Calculations on tetragonal SrCuZnGe2 [I-4m2, no. 119] with r2SCAN yield a real dielectric function ε1(633 nm) of 4.2 and an imaginary relative permittivity (2nk) at 633 nm of 15. With r2SCAN, we obtain for tetragonal Mg2Zn3SeS4 [I-4m2, no. 119] a stiffness matrix element C11 of 114 GPa, a stiffness matrix element C12 of 31.3 GPa, a stiffness matrix element C13 of 56.3 GPa, a stiffness matrix element C33 of 92.3 GPa, a stiffness matrix element C44 of 34.3 GPa and a stiffness matrix element C66 of 15.9 GPa. With PET-OMat-S (machine-learned potential), we obtain for tetragonal MgIrGa [I4mm, no. 107] (-1% (001) biaxial strain) (remark: without LO-TO splitting) a top zone-centre optical mode of 304 1/cm. Calculations on monoclinic C6H6CdN8O4 [C2/c, no. 15] with r²SCAN+rVV10 yield a Bader partial charge averaged over Cd sites of 1.41 e, a Bader partial charge averaged over C sites of 1.06 e, a Bader partial charge averaged over O sites of -1.27 e, a Bader partial charge averaged over N sites of -0.46 e and a Bader partial charge averaged over H sites of 0.16 e. With r²SCAN + spin-orbit coupling, we obtain for monoclinic LaBiS3 [P21/m, no. 11] (remark: The undoped crystal's own electrons and holes change the coefficient by 10 μV/K or more up to 10¹⁸ per cm³ at 900 K, and the second set's often at heavier doping and lower temperature too. Those values hang on the gap, and on giving electrons and holes the same relaxation time. r2SCAN usually makes a gap too narrow. HSE06 gives these bands a gap of 1.32 eV) a S_undoped(600 K) with DOS scattering of -754 μV K⁻¹ and a S_undoped(900 K) with DOS scattering of -472 μV K⁻¹. With r²SCAN+rVV10, we obtain for the Ru5Si3(100) (Pbam)/B4C(010) (Cm) interface a minimum atom–atom distance between film and substrate of 1.87 angstrom and an interfacial dipole of -0.285 eV. With r2SCAN, we obtain for rock-salt terbium monotelluride a ρ_calc of 8.12 g/cm³, a decomposition energy (negative if stable) of 34 meV atom⁻¹ and a DOS at EF of 0.54 per eV per atom. With r2SCAN, we obtain for orthorhombic Ba2PtAuAl4 [Amm2, no. 38] an optical reflectivity R at 450 nm of 40 %, an optical reflectivity R at 550 nm of 45 %, an optical reflectivity R at 633 nm of 51 % and an optical reflectivity R at 650 nm of 52 %. Calculations on orthorhombic RuCoAl(001) [Cmcm, no. 63] (slab thickness = 8.5 Å) with PBEsol yield an average nearest-neighbour interatomic distance of 2.418 angstrom, an extent of the slab's atomic coordinates along the surface normal of 6.833 angstrom and a minimum distance between any two atoms of 2.319 angstrom. With r2SCAN, we obtain for monoclinic Na2Li2IrO4 [C2/m, no. 12] an energy above the convex hull of 30 meV atom⁻¹, a crystal binding energy relative to isolated atoms of 4.21 eV per atom, a ρ_calc of 5.23 g/cm³, a formation energy with SOC of -1.576 eV per atom and an atomisation energy per atom including spin-orbit effects of 4.14 eV per atom. Calculations on cubic PbCd6O8(210) [Fm-3m, no. 225] with r2SCAN yield a surface formation energy of 1.00 J/m². Calculations on monoclinic YCo3O6 [C2/m, no. 12] (at T = 600 K) with r²SCAN+U yield a median vg (heat carriers, highest-κ direction) of 3.3 km/s and a κ-weighted median phonon lifetime for transport along the most conductive direction of 3.6 ps. With r²SCAN+rVV10, we obtain for La8SiSe4S3 [R-3m] a plasma frequency ωp of 3.32 eV, a √⟨v_F²⟩ of 5.16 ×10⁵ m/s, a resistivity–mean free path product (ρλ) of 24.4 ×10⁻¹⁶ Ω m², a smallest intraband plasma frequency of 2.78 eV, a largest principal value of ωp of 3.57 eV and a figure of merit ρλ along the optimal transport axis of 21.4 ×10⁻¹⁶ Ω m². Calculations on tetragonal Rb2PtO2 [I4/mmm, no. 139] with r2SCAN yield a conduction-band effective mass of 13.00 m_e. With r²SCAN+rVV10, we obtain for AgTaO3 [R-3c] a modulus of rigidity of 79 GPa and an elastic modulus (E) of 210 GPa. Calculations on cubic SiF4 (silicon(IV) fluoride) [I-43m, no. 217] with RS-DDH yield a theoretical band gap Eg of 14.65 eV. With r2SCAN, we obtain for the (11-26) surface of LiTaF6 [R-3] (ending in F over 2 F) a position of filled surface states above the valence band edge of 0.48 eV and a mean tensile surface stress (τ11 + τ22)/2 of 0.1 N/m. With r2SCAN, we obtain for Li8PbO6 [R-3] a mean Bader atomic volume of lithium of 2.9 Å^3, a mean Bader atomic volume of lead of 13.7 Å^3 and a mean Bader atomic volume of oxygen of 16.7 Å^3. Experimentally, Zr3O (R-3c) has a volume of 17.83 Å³/atom (diffraction). Calculations on Zr3O [R-3m] with PBEsol yield an atomic volume of 17.6 Å³ per atom. With r2SCAN, we obtain for the (112) surface of Cs3CoF5 [I4/mcm] a surface formation energy of 0.26 J/m². With r²SCAN+rVV10, we obtain for orthorhombic Cs4RbCl5 [Immm, no. 71] an energy above the convex hull of 36 meV atom⁻¹, a crystal binding energy relative to isolated atoms of 3.34 eV per atom and a ρ_calc of 3.28 g/cm³. With r2SCAN, we obtain for monoclinic La3Ga2Al4 [C2/m, no. 12] a modulus of rigidity of 52.2 GPa, an elastic modulus (E) of 124 GPa, a negative ratio of transverse to axial strain of 0.19, a ρ_calc of 4.89 g/cm³, a bulk modulus B of 65.1 GPa and an AU of 0.22. Calculations on monoclinic Sr3Pt4Ga7 [C2/m, no. 12] with r2SCAN yield an interband ε2 at 0.5 eV of 103, an interband ε2 at 0.75 eV of 65, an interband ε2 at 1 eV of 48, an interband ε2 at 1.25 eV of 35, an interband ε2 at 1.5 eV of 28 and an interband ε2 at 2 eV of 18. Calculations on monoclinic C8H20N4P2S2 [P21/c, no. 14] with r²SCAN+rVV10 yield a formation energy of -0.15 eV per atom.